DFT (PBEsol) run on HfSi2 (P6222) finished: volume = 15.8 Å³/atom [measured: HfSi2 (Cmcm): volume = 16.23 Å³/atom (diffraction)]